Calculated properties

* NbVO4 (P21/c): r2SCAN+U elastic tensor component C11 338 GPa, elastic tensor component C12 165 GPa, elastic tensor component C13 158 GPa, elastic tensor component C22 307 GPa, elastic tensor component C23 166 GPa, elastic tensor component C33 353 GPa
* CsAuTe (Pmma), T/K = 300: r2SCAN+rVV10 cubic anharmonicity of the forces at classical thermal amplitudes as a percentage of the harmonic term 26, 100 × τ_4ph⁻¹/τ_total⁻¹ for heat-carrying modes 20, percentage of lattice thermal conductivity from wave-like tunnelling 13
* AgAu2Zn (P4/mmm): r2SCAN ΔEf -0.16 eV/atom
* ZnRh2Se4 (Fd-3m), bromine substituting for selenium (Br_Se): r2SCAN with HSE06 band edges (remark: further charges may be stable) (+1/0) donor level above the valence band 1.31 eV, (+1/0) donor level below the conduction band 0.02 eV
* CuCd2(PO4)2 (P-1): r2SCAN+U maximum local magnetic moment 0.70 μ_B, saturation magnetization 0.00 T, FM stabilisation energy against the most favourable competing order -1 meV per magnetic atom
* Sc2RuAg (Fm-3m): r2SCAN Sc–Ag nearest-neighbor distance 2.85 Å, Sc–Ru nearest-neighbor distance 2.85 Å
* Ca3Pd2Zn2P4 (P-3m1): r2SCAN ε2 at 0.5 eV excluding the intraband (Drude) term 0.58, ε2 at 0.75 eV excluding the intraband (Drude) term 5.9, ε2 at 1 eV excluding the intraband (Drude) term 10, ε2 at 1.25 eV excluding the intraband (Drude) term 3.7, ε2 at 1.5 eV excluding the intraband (Drude) term 1.7, ε2 at 2 eV excluding the intraband (Drude) term 9.2
* Ba2RhPtIn4 (Amm2): r2SCAN abs. cross section per particle volume (small sphere in water, 400–700 nm) 20 μm²/μm³, abs. cross section per particle volume (small sphere in water, 700–1350 nm) 6.9 μm²/μm³
* Mg5Ga12Al2 (C2/m): r2SCAN ΔEf -0.02 eV/atom
* Ca4BiAsI2 (P2/m): r2SCAN+rVV10 average Ca Bader charge 1.44 e, average Bi Bader charge -1.94 e, average As Bader charge -2.05 e, average I Bader charge -0.88 e
* La4CuZn (P4/mmm): r2SCAN elastic tensor component C11 68.5 GPa, elastic tensor component C12 20.9 GPa, elastic tensor component C13 25.3 GPa, elastic tensor component C33 49.5 GPa, elastic tensor component C44 25.9 GPa, elastic tensor component C66 20.2 GPa
* CdSnAsP (I212121), indium substituting for cadmium (In_Cd), in the growth limit that most favours this defect: r2SCAN+rVV10 with HSE06 band edges energy of formation for net charge +1 with the electron chemical potential at the VBM -0.48 eV, energy of formation for net charge 0 with the electron chemical potential at the VBM 0.26 eV
* Nd2CuO4 (I4/mmm), same cell size and shape as Dy2CuO4: r2SCAN average DOS within approximately ±0.2 eV of the Fermi level 0.458 states/eV per atom, spin polarization near the Fermi level 83.82 %, max. atomic spin moment ms 2.564 μ_B [measured: unstrained Nd2CuO4 (I4/mmm): ordered moment = 1.3 μB (for Nd, 0.4 K, neutron diffraction)]
* Ba2Cu3O5 (Cmmm): r2SCAN cell parameter a 3.980 Å, b lattice parameter 19.45 Å, c 3.858 Å, ρ 6.062 g/cm³, mean distance to the closest neighbouring atom 2.076 Å, minimum nearest-neighbour distance 1.869 Å
* ordered CaCu2As1.5P0.5 (P-4m2): r2SCAN 3d-projected electron count per Cu site in the occupied bands 9.7, Cu 3d-band center vs. EF (occupied states) -3.34 eV, 4s-projected electron count per As site in the occupied bands 1.7, As 4s-band center vs. EF (occupied states) -11.42 eV, 4p-projected electron count per As site in the occupied bands 4.3, As 4p-band center vs. EF (occupied states) -3.61 eV
* Sc5Ir2Au2 (Cmce): r2SCAN ε2 at 0.5 eV excluding the intraband (Drude) term 81, ε2 at 0.75 eV excluding the intraband (Drude) term 41, ε2 at 1 eV excluding the intraband (Drude) term 38, ε2 at 1.25 eV excluding the intraband (Drude) term 30, ε2 at 1.5 eV excluding the intraband (Drude) term 26, ε2 at 2 eV excluding the intraband (Drude) term 18